- CrGaB<sub>2</sub>O<sub>6</sub> (R-3), spin spiral, turn angle 120°: LDA magnetic moment 0.0 μB per atom
- Mg<sub>6</sub>IrIn<sub>2</sub> (P-62m): r2SCAN bulk modulus B<sub>0</sub> 54 GPa
- KNiP3O9 (R3): r2SCAN+U formation energy relative to the convex hull 0.0 meV/atom, calculated density 2.70 g/cc
- K<sub>4</sub>InI<sub>3</sub>Br<sub>2</sub> (C2/m), +3% [010] uniaxial strain: SevenNet-l3i5+D3(BJ) (machine-learned potential) V/N 41 Å³ per atom
- Rb3AsSe4 (Pnma): r2SCAN+rVV10 phonon free energy at 50 K 19 meV/atom, phonon free energy at 100 K 10 meV/atom, phonon free energy at 200 K -21 meV/atom, phonon free energy at 298 K -64 meV/atom, phonon free energy at 600 K -239 meV/atom, phonon free energy at 1000 K -530 meV/atom
- RbTl<sub>2</sub>Br<sub>4</sub> (P2/m): r2SCAN+rVV10 calculated bandgap 0.1 eV
- zinc-blende GaSb (F-43m), Te<sub>Sb</sub>: HSE06 (remark: further charges may be stable) (+/0) level relative to the valence band maximum 0.87 eV, (+/0) level's depth below the conduction band minimum 0.00 eV
- NbPCl10 (P-1): r2SCAN+rVV10 n-type DOS effective mass 3.5 m_e, N<sub>c</sub> at 300 K 1.6e+20 cm^-3, energy separation to the next conduction band 0.00 eV, hole effective mass m<sub>h</sub>* 5.2 m_e, valence band DOS mass 5.7 m_e, valence-band effective DOS at 300 K 3.4e+20 cm^-3
- Si<sub>0.848</sub>N<sub>0.152</sub>:H glass (34 at.% H, ρ = 2.216 g/cm³): r2SCAN with HSE06's shift (remark: a learned potential made the glass; this method failed a lab check: refractive index) index of refraction at 633 nm 3.279
- Na<sub>3</sub>In<sub>3</sub>TeS<sub>8</sub> (R-3m): r2SCAN 3p-projected electron count per S site in the occupied bands 4.8, occupied S 3p band centre relative to the VBM -2.48 eV
- CaAu<sub>3</sub>Ga<sub>4</sub> (P4/mmm): r2SCAN unscreened free-carrier plasma energy ħω_p 6.50 eV, smallest eigenvalue of the unscreened plasma frequency tensor 5.21 eV, energy of the lowest-lying plasmon 12.38 eV, −Re(ε)/Im(ε) at a wavelength of 633 nm 0.74, solar absorptance α<sub>s</sub> (opaque) 27 %, daylight transmission at 10 nm thickness 26 %
- CaTiSe<sub>3</sub> (Pm-3m): PBEsol E<sub>form</sub> -1.1 eV atom⁻¹
- Hf<sub>2</sub>InC (R-3m): PBEsol lowest ω<sub>opt</sub>(Γ) (< 0 if imaginary) 83.64 cm⁻¹
- La<sub>2</sub>Te<sub>3</sub> (Pnma): r2SCAN+rVV10 electron effective mass along c 0.44 m_e, electron effective mass m<sub>e</sub>* along the b direction 0.45 m_e, conduction-band effective mass along a 0.56 m_e
- NaBi(SeO<sub>4</sub>)<sub>2</sub> (C2/m): r2SCAN modulus of elasticity in shear 17.6 GPa, elastic modulus 43.4 GPa, Poisson's ratio σ 0.23, calculated density 4.61 g/cc, bulk modulus −V(∂P/∂V) 23.4 GPa, A^U 1.7
- ordered In<sub>0.75</sub>Al<sub>0.25</sub> (R-3m): r2SCAN electric field gradient V<sub>zz</sub> at Al -0.46 ×10²¹ V/m², (V<sub>xx</sub> − V<sub>yy</sub>)/V<sub>zz</sub> at the Al site 0.00, magnitude of the Al quadrupole coupling constant 1.63 MHz, highest-frequency Al NQR line 0.489 MHz
- CrNiGe (P63/mmc): r2SCAN (remark: not the ground state) DOS within ~0.2 eV of E<sub>F</sub> 0.427 states/eV per atom, DOS spin polarization near E<sub>F</sub> 22.63 %, largest local magnetic moment (spin contribution) 3.045 Bohr magnetons
- CsSnSe3 (P-1), electrons: HSE06 with spin–orbit coupling peak thermoelectric power factor per relaxation time at 300 K 5.0 ×10¹⁰ W/(m K² s), peak thermoelectric power factor per relaxation time at 600 K 16 ×10¹⁰ W/(m K² s), peak thermoelectric power factor per relaxation time at 900 K 27 ×10¹⁰ W/(m K² s)
- La<sub>2</sub>O<sub>3</sub> glass, Ge<sub>La</sub>, avg. over sites: HSE06 (remark: this method failed its lab check; a learned potential made the glass) effective Hubbard U in charge state 0 -1.98 eV
- ZrTe<sub>3</sub> (Cmcm), under an applied pressure of 4.5 GPa: r2SCAN+D3(BJ) unit-cell parameter a 5.816 Å, unit cell dimension b 19.39 Å, lattice constant c 3.835 Å, calculated density 7.280 g/cc, mean nearest-neighbour distance 2.878 Å, mean radius of the first coordination shell around the tellurium site 2.958 Å [experiment: ZrTe3 (P21/m) at ambient pressure: density 6970 kg/m³]
- Hf-Ti-Si-La-O glass (cation ratio Hf:Ti:Si:La = 51:28:14:7): r2SCAN+rVV10 (remark: a learned potential made the glass) mass density (ρ) 6.737 g/cc, Young's modulus E 119.911 GPa, mean cation coordination number 5.905, mean nearest-neighbour bond distance 2.049 Å, formation energy relative to the pure elements -3.501 eV atom⁻¹
- Mn<sub>3</sub>Pd<sub>6</sub>Bi (P2<sub>1</sub>/m): r2SCAN E<sub>form</sub> -0.4 eV atom⁻¹
- 3C-SiC (F-43m), B<sub>Si</sub>–Al<sub>Si</sub> complex: HSE06 total magnetic moment in charge state 0 0 Bohr magnetons, total magnetic moment in charge state -1 1 Bohr magnetons, total magnetic moment in charge state -2 0 Bohr magnetons
- Sr<sub>2</sub>CdSb<sub>2</sub> (Cmc2<sub>1</sub>): HSE06 calculated density 5.168 g/cc, mean nearest-neighbour distance 3.070 Å, unit-cell parameter a 4.771 Å, unit cell dimension b 17.96 Å, lattice constant c 7.968 Å, mean radius of the first coordination shell around the strontium site 3.388 Å
- Nd<sub>2</sub>O<sub>2</sub>Se (P-3m1): r2SCAN mean Bader charge on neodymium atoms 2.09 e, mean Bader charge on oxygen atoms -1.41 e, mean Bader charge on selenium atoms -1.35 e
- Ag2SiSTe2 (Cmc21): HSE06 E<sub>form</sub> -0.2 eV atom⁻¹
- AlB2-type TaB<sub>2</sub>, compare: mixture: RPBE V<sub>RPBE</sub> 9.35 Å³ per atom, RPBE formation energy -0.634 eV atom⁻¹ [experiment: volume 8.90 Å³/atom (diffraction), formation enthalpy -194.7 kJ/mol (298 K, calorimetry)]
- WNi<sub>4</sub>Rh (C2/m): r2SCAN E<sub>form</sub> 0.0 eV atom⁻¹
- MgNiRh<sub>4</sub>Ga<sub>2</sub> (P4/mmm): r2SCAN elastic stiffness constant C<sub>11</sub> 341 GPa, elastic stiffness constant C<sub>12</sub> 108 GPa, elastic stiffness constant C<sub>13</sub> 142 GPa, elastic stiffness constant C<sub>33</sub> 296 GPa, elastic stiffness constant C<sub>44</sub> 116 GPa, elastic stiffness constant C<sub>66</sub> 76.6 GPa
- Cs<sub>2</sub>LiAl<sub>3</sub>F<sub>12</sub> (R-3m), Li<sub>i</sub>, in the growth regime where the defect forms most readily: r2SCAN with HSE06 band edges (remark: further charges may be stable) defect formation energy at the valence band maximum (q = +1) -5.80 eV
- Cu2NiSnO4 (P2/m): r2SCAN+U bulk modulus B<sub>0</sub> 148 GPa
- Rb2NaZrCl6 (Fm-3m): r2SCAN+rVV10 V/N 28 Å³ per atom